Ir7 W1 (space group Fm-3m, No. 225) by DFT (r2SCAN) => nearest neighbours (Ir–Ir) 2.73 Å, nearest neighbours (W–Ir) 2.73 Å
Ba3 O9 Sc4 (space group R-3m, No. 166) by DFT (r2SCAN) => formation energy -3.52 eV/atom
Te3 Y1 (space group Cmcm, No. 63) by r²SCAN+rVV10 => states at the Fermi level 0.20 per eV per atom
In1 Se3 Y1 (space group P3m1, No. 156), at T = 600 K by r²SCAN+rVV10 => median speed (heat carriers along the worst direction) 1.1 km/s, median lifetime (heat carriers along the worst direction) 22 ps
Al2 S3 (space group I4<sub>1</sub>/amd, No. 141), Al-site Mg (Mg<sub>Al</sub>), 8e site (0, 0.25, 0.2) by r²SCAN with HSE06 band edges (remark: further charges may be stable) => transition level above valence band (0/-1) 0.55 eV, transition level below conduction band (0/-1) 2.03 eV
Cs4 O4 Sn1 (space group P2<sub>1</sub>/c, No. 14) by DFT (r2SCAN) => theoretical band gap 3.11 eV
LaEuPd2 (space group Amm2) by DFT (r2SCAN) => nearest neighbours (Pd–Pd) 2.92 Å, nearest neighbours (Eu–Pd) 3.08 Å, nearest neighbours (La–Pd) 3.08 Å
In1 Ir1 O4 (space group P2<sub>1</sub>/c, No. 14) by DFT (r2SCAN) => elastic constant (C44) 140 GPa, elastic constant (C55) 91.9 GPa, elastic constant (C66) 136 GPa, elastic constant (C15) 47.5 GPa, elastic constant (C25) -11.4 GPa, elastic constant (C35) 35.3 GPa
Ca2 Fe2 O5 (space group Fmmm, No. 69) by r²SCAN+U => distance to the next valence band of its spin 0.00 eV
Ag1 As1 Nb4 O13 (space group Cmcm, No. 63) by hybrid DFT (HSE06) => theoretical band gap 3.89 eV
C26H10F2N4Se2 (space group P-1) by r²SCAN+rVV10 shifted to the HSE06 gap => refractive index at 589 nm (at 47° from c) 1.36, refractive index at 589 nm (at 21° from a) 1.19, refractive index at 589 nm (at 36° from b) 2.23
B4 K1 Pt4 (space group I4/m, No. 87) by DFT (r2SCAN) => resistivity times mean free path along worst axis 19.3 ×10⁻¹⁶ Ω m²
F1 O1 Sm1 (space group Pnma, No. 62), (010) surface plane, t<sub>film</sub> = 3.7 Å by DFT (r2SCAN) => largest spin moment on one atom 4.903 μB
Br5 Cl1 V2 (space group P1, No. 1) by r²SCAN+U+rVV10 => Curie Weiss temperature -135 K
Si/Si0.4375Ge0.5625 on Si0.75Ge0.25(001) by HSE06 + spin-orbit coupling => electron barrier from the first layer into the second 0.354 eV, hole barrier from the first layer into the second -0.461 eV, theoretical first layer's gap 0.961 eV, theoretical second layer's gap 0.854 eV
C20H17ClN2O4 (space group P1), at 3 GPa by rVV10 => volume 8.5 Å³/atom; vs experiment: C20H17ClN2O4 (P1) at ambient pressure: volume 10.29 Å³/atom (296 K, diffraction)
Ni3 Pt1 S4 (space group Fmmm, No. 69) by DFT (PBEsol) => volume 16.0 Å³/atom
La1 Pt1 Zn4 (space group Pmma, No. 51) by DFT (r2SCAN) => states at Fermi level with spin-orbit coupling 0.54 per eV per atom, cohesive energy with spin-orbit coupling 2.98 eV/atom
Hf1 O4 Si1 (space group I4<sub>1</sub>/amd, No. 141), defect pair of a Si-on-Hf antisite defect and Si-site P (Si<sub>Hf</sub>–P<sub>Si</sub>) by hybrid DFT (HSE06) => binding energy (positive if they attract) (P_Si(+1) + Si_Hf(0) → P_Si–Si_Hf(+1)) 0.64 eV, binding energy (positive if they attract) (P_Si(+1) + Si_Hf(-1) → P_Si–Si_Hf(0)) 0.81 eV
Ti2Se3 (space group Cc) by DFT (r2SCAN) => mean Bader charge (Ti) 1.60 e, mean Bader charge (Se) -1.06 e
hexagonal La<sub>2</sub>O<sub>3</sub>, interstitial La (La<sub>i</sub>), growth conditions most conducive to defect formation by r²SCAN with HSE06 band edges (remark: further charges may be stable) => formation energy with Fermi level at valence band top (charge +4) -7.86 eV, formation energy with Fermi level at valence band top (charge +3) -7.34 eV, formation energy with Fermi level at valence band top (charge +2) -3.38 eV
Fe3 Mn1 Mo2 (space group P6<sub>3</sub>/mmc, No. 194) by DFT (r2SCAN) => reflectance (450 nm) 61 %, reflectance (550 nm) 61 %, reflectance (633 nm) 63 %, reflectance (650 nm) 63 %
Eu1 K3 O6 Sb2 (space group P-3m1, No. 164) by DFT (r2SCAN) => sizes of spin moments (with spin-orbit coupling, Eu) 5.93 μB, net spin moment (with spin-orbit coupling) 5.98 μB per formula unit
Zn2Pt3O8 (space group P4332) by hybrid DFT (HSE06) => net magnetic moment 0.00 μB/atom
Bi2Sr2O5 (space group P2_1/m), cerium atom occupying a bismuth lattice site, site 2e, (x, y, z) = (0.62, 0.25, 0.04), μ limit with the lowest defect E_form by r²SCAN with HSE06 band edges (remark: further charges may be stable) => formation energy with Fermi level at valence band top (charge +1) -0.68 eV
Ba1 In2 Sn2 (space group I4/mmm, No. 139) by DFT (r2SCAN) => volume 31.4 Å³/atom
Pt5 Rh1 W2 (space group Amm2, No. 38) by DFT (r2SCAN) => states at the Fermi level per eV per atom of its element (W 5d) 0.55, states at the Fermi level per eV per atom of its element (Rh 4d) 0.38, states at the Fermi level per eV per atom of its element (Pt 5d) 0.18
FrSb2S4 (space group P-1) by r²SCAN+rVV10 => electron density of states mass 1.0 m_e, effective density of conduction states at 300 K 2.5e+19 per cm³, distance to the next conduction band 0.37 eV, hole mass 1.4 m_e, hole density of states mass 1.7 m_e, effective density of valence states at 300 K 5.4e+19 per cm³
Co1 F6 Sn1 (space group R-3, No. 148), (01-12) surface plane, outermost layer half a layer of F, subsurface 2 F and CoSn by r²SCAN+U => surface energy 0.44 J/m2
antiperovskite Mn<sub>3</sub>NiN (space group Pm-3m, No. 221) by DFT (r2SCAN) => volume 11.7 Å³/atom; vs experiment: volume 11.74 Å³/atom (diffraction)
Al2 Se4 Te1 (space group I4/m, No. 87), temperature: 300, mass of: Al, mass: 114.8 by Boltzmann equation in r²SCAN+rVV10, with Al's mass set to 114.8 => share of the lattice thermal conductivity that is tunnelling between modes at 300 K by the Boltzmann equation in r2SCAN, with one element's mass changed 1.53 %, share of the heat-carrying phonons' scattering that is by four-phonon collisions at 300 K by the Boltzmann equation in r2SCAN, with one element's mass changed 6.9 %, free path beyond which half of the heat is carried at 300 K by the Boltzmann equation in r2SCAN, with one element's mass changed 59.1 nm, lattice thermal conductivity along a at 300 K by the Boltzmann equation in r2SCAN, with one element's mass changed 4.09 W/(m K), lattice thermal conductivity along b at 300 K by the Boltzmann equation in r2SCAN, with one element's mass changed 4.09 W/(m K), lattice thermal conductivity along c at 300 K by the Boltzmann equation in r2SCAN, with one element's mass changed 6.55 W/(m K)
N3 Sc2 Ta1 (space group Pnma, No. 62), (101) surface plane by r²SCAN+rVV10 => surface energy 2.08 J/m2